Computed values

MnCo2Zn (R-3m) by PBEsol+DMFT (remark: not the ground state) → maximum long-time d-shell magnetic moment in the paramagnetic phase 3.177 Bohr magnetons, largest equal-time local magnetic moment of any d shell 3.413 Bohr magnetons
C7BrF4N (Pna2_1) by HSE06+D3 → a-axis length 14.98 Å, lattice parameter b 8.260 Å, cell length c 6.131 Å, ρ 2.223 g/cc, mean NN distance 1.352 Å, shortest Br–X distance (X in the first shell) 1.856 Å; vs measured: a = 14.674, b = 8.28, c = 6.137 Å (180 K, diffraction, on the paper's own axes)